Q: What volume of the unit cell has been measured for Nb (bcc, Im-3m, 2 atoms per cell, 295 K)?
A: 36.14 Å³.

Task: give the experimental result for RbO2 (I4/mmm, Z = 2, 293 K, X-ray powder diffraction).
Answer: volume of the unit cell 124.4 Å³

Task: give the experimental result for Bi2PbS4 (Pnma, 28 atoms per cell, diffraction).
Answer: volume of the unit cell 700.8 Å³

Task: give the experimental result for Co2MnGa (Fm-3m, Z = 4, X-ray diffraction).
Answer: volume of the unit cell 191.5 Å³

Q: What volume of the unit cell has been measured for PbO (Pbcm, 8 atoms per cell, diffraction)?
A: 154.4 Å³.

Q: What volume of the unit cell has been measured for Ta2Mo2O11 (R-3m, hexagonal axes, Z = 3, single crystal, X-ray diffraction)?
A: 689.4 Å³.

Q: What volume of the unit cell has been measured for Ca2Sb2S5 (P21/c, 36 atoms per cell, diffraction)?
A: 911.8 Å³.

Task: give the experimental result for Ta3I7 (Cmce, Z = 8, diffraction).
Answer: volume of the unit cell 2710 Å³

Task: give the experimental result for Li2Se (fluorite, Fm-3m, Z = 4, X-ray diffraction).
Answer: volume of the unit cell 216 Å³

Q: What volume of the unit cell has been measured for Ca2Al(SiAlO7) (gehlenite, P-421m, 24 atoms per cell)?
A: 298.2 Å³.

Task: give the experimental result for BaTiO3 (tetragonal perovskite, P4mm, Z = 1, 298 K).
Answer: volume of the unit cell 64.41 Å³

Task: give the experimental result for ZrAl3 (tetragonal, I4/mmm, 16 atoms per cell).
Answer: volume of the unit cell 278.5 Å³

Task: give the experimental result for Rb2ZnF4 (K2NiF4 type, I4/mmm, Z = 2).
Answer: volume of the unit cell 223.7 Å³

Q: What volume of the unit cell has been measured for Co2Mn2C (filled-up AuCu I type (tP5), P4/mmm, Z = 1)?
A: 54.44 Å³.

Task: give the experimental result for BaSi2Ni2 (Cmcm, Z = 4, diffraction).
Answer: volume of the unit cell 394 Å³

Task: give the experimental result for ReCl3 (R-3m, Z = 18, single crystal, high-temperature form, hexagonal axes, X-ray diffraction).
Answer: volume of the unit cell 1882 Å³

Task: give the experimental result for BiF3 (Fm-3m, Z = 4, 295 K, diffraction).
Answer: volume of the unit cell 193.6 Å³

Task: give the experimental result for Zr6BCl14 (Cmce, 84 atoms per cell, diffraction).
Answer: volume of the unit cell 2079 Å³

Q: What volume of the unit cell has been measured for AlF3 (R-3c, hexagonal axes, Z = 6, diffraction)?
A: 262 Å³.

Task: give the experimental result for CoVSb (half-Heusler, F-43m, Z = 4).
Answer: volume of the unit cell 195.1 Å³

Q: What volume of the unit cell has been measured for K3Ta2Ag3Se8 (C2/c, Z = 4, diffraction)?
A: 1919 Å³.

Q: What volume of the unit cell has been measured for Mg4Nb2O9 (P-3c1, Z = 2, diffraction)?
A: 323.6 Å³.

Task: give the experimental result for NbCrF6 (I4/mmm, 16 atoms per cell, 293 K, diffraction).
Answer: volume of the unit cell 259.5 Å³

Task: give the experimental result for TiZn3 (Cu3Au type (L1_2), Pm-3m, Z = 1, X-ray diffraction).
Answer: volume of the unit cell 60.79 Å³